First-principles data

Compound	Symmetry	Case	Functional	Remark	Volume [Å³ per atom]	experiment
tetradymite-type Sb2SeTe2	R-3m	-1% biaxial strain in the (11-20) plane	rev-vdW-DF2	-	30.4	unstrained Sb2SeTe2 (R-3m): volume = 30.32 Å³/atom (302 K, diffraction)
scandium oxysulphide	P$\bar{3}$m1	-3% uniaxial strain along [0001]	PET-OMat-S+D3(BJ) (machine-learned potential)	-	13.2	unstrained Sc2O2S (P63/mmc): volume = 13.43 Å³/atom (diffraction)
Mo2Ir3Co3	Pm	-	PET-OMat-S (machine-learned potential)	-	13.2	-
AlCuGa$_2$La	I$\bar{4}$m2	-	DFT (r2SCAN)	-	19.2	-
Cl$_9$Cs$_3$Mn$_2$Na	P$\bar{3}$m1	-	r²SCAN+U+rVV10	-	26.6	-
CdNi$_7$	Fm$\bar{3}$m	-	DFT (r2SCAN)	doubtful	11.6	-
B$_2$BaSe$_4$	Cccm	-	r²SCAN+rVV10	-	24.3	-
CaS$_4$Sb$_2$	C2	-	r²SCAN+rVV10	-	25.3	-
fluorite calcium difluoride	-	+2% uniaxial strain along [110]	r²SCAN+D4	-	13.4	unstrained CaF2 (Fm-3m): volume = 13.59 Å³/atom (298 K, diffraction)
Ag$_2$IrPd$_5$	P2/m	-	DFT (r2SCAN)	-	15.3	-
AlFe$_4$La$_2$Si$_3$	Amm2	no spin	DFT (r2SCAN)	-	16.7	-
Mg$_2$PdSr$_2$	C2/c	-	DFT (r2SCAN)	-	30.1	-